{"formula": "SrWO4 (I41/a, for ⁸⁷Sr, by nuclear magnetic resonance, on a powder, for Sr)", "source": "lab-measured", "quadrupole coupling [MHz]": 22}
{"formula": "Cs2CrO4 (Pnma, for ¹³³Cs, the larger of two sites' couplings, by nuclear magnetic resonance, on a single crystal, for Cs)", "source": "lab-measured", "quadrupole coupling [MHz]": 0.38}